Calculated properties

## antiperovskite Ca3SnO [Pm-3m], -0.75% uniaxial strain along [111]
r2SCAN-L results
remark: doubtful: the gap is so narrow that the bands may be crossed or inverted
theoretical bandgap energy: 0.12 eV

## CsGdN4H8 [Cc, monoclinic]
HSE06 results
theoretical bandgap energy: 3.97 eV

## Zn3NiSc2 [R-3m, rhombohedral]
HSE06 results
theoretical bandgap energy: 0.00 eV

## Mn3Ba2O8 [C2/m, monoclinic]
HSE06 results
theoretical bandgap energy: 3.08 eV

## NaCu6O8 [Fm-3m]
r2SCAN results
theoretical bandgap energy: 0.00 eV

## NaAg3SiSe4 [P-43m], on the lattice of NaAg3TiSe4
r2SCAN results
theoretical bandgap energy: 0.77 eV

## K3Sc(BO3)2 [P-3m1]
HSE06 results
theoretical bandgap energy: 4.51 eV

## Rb2TeF6 [I4/m, tetragonal]
HSE06 results
theoretical bandgap energy: 5.45 eV

## BaSnW2O8 [P21]
HSE06 results
theoretical bandgap energy: 4.04 eV

## Pu3BiK4O12 [I4/mmm, tetragonal]
HSE06 results
theoretical bandgap energy: 1.80 eV

## NaIrF5 [C2/c]
HSE06 results
theoretical bandgap energy: 2.36 eV

## AlGaN2 [R-3m, rhombohedral], +2.25% strain along [0001], no Poisson relaxation
B1WC results
theoretical bandgap energy: 3.01 eV

## Fe3N2 (100) [Pnma, orthorhombic], 8.5-Å-thick slab
HISS results
theoretical bandgap energy: 0.00 eV

## NiRu2W [P4/mmm, tetragonal]
HSE06 results
theoretical bandgap energy: 0.00 eV

## Fe4Te3S [P4mm, tetragonal]
HSE06 results
theoretical bandgap energy: 1.01 eV

## Al2Ga3N2P3 [Cm, monoclinic]
r2SCAN results
theoretical bandgap energy: 0.45 eV

## Sn6CuCo (10-10) [R-3, rhombohedral], 8.8-Å-thick slab
PBEsol results
theoretical bandgap energy: 0.00 eV

## MoCd8Hg3AsTe8Se3 [P1, triclinic]
r2SCAN+rVV10 results
theoretical bandgap energy: 0.24 eV

## WZnAl2 [I-4m2], at 5 GPa
r2SCAN results
theoretical bandgap energy: 0.00 eV

## HfCsBr3 [P63/mmc, hexagonal]
HSE06 results
theoretical bandgap energy: 0.00 eV

## AmP7 [P21/c, monoclinic]
r2SCAN results
theoretical bandgap energy: 0.46 eV

## C18H46Cl2N2O2Si2 [P-1, triclinic]
HSE06 results
theoretical bandgap energy: 6.58 eV

## SnBe2GeP4 [I-4, tetragonal]
GW (G0W0 from r2SCAN) results
theoretical bandgap energy: 1.81 eV

## SnHfF6 [P2/c, monoclinic]
HSE06 results
theoretical bandgap energy: 5.19 eV

## TiPuBaO6 [P-31c, trigonal]
HSE06 results
theoretical bandgap energy: 2.59 eV

## CuIn0.625B0.375Se2 [I-42d], random alloy
HSE06 results
theoretical bandgap energy: 1.23 eV

## cubic pyrochlore calcium pyrotantalate
HSE06 results
theoretical bandgap energy: 3.79 eV

## ceria (CeO2) [Fm-3m]
HSE06 results
theoretical bandgap energy: 3.52 eV
experiment: band gap 3.25 eV (fluorite, powder, diffuse reflectance)

## TiAg2Tl2S4 [I-42m, tetragonal]
HSE06 with spin-orbit coupling results
theoretical bandgap energy: 2.43 eV

## Al8GaInAs4P6 [Pm, monoclinic], (001) in-plane biaxial strain of -1.5%
WC results
theoretical bandgap energy: 1.11 eV

## barium metasilicate [P212121, orthorhombic]
HSE06 results
theoretical bandgap energy: 6.38 eV

## HfBaAs2O8 [C2/m, monoclinic]
r2SCAN results
theoretical bandgap energy: 4.89 eV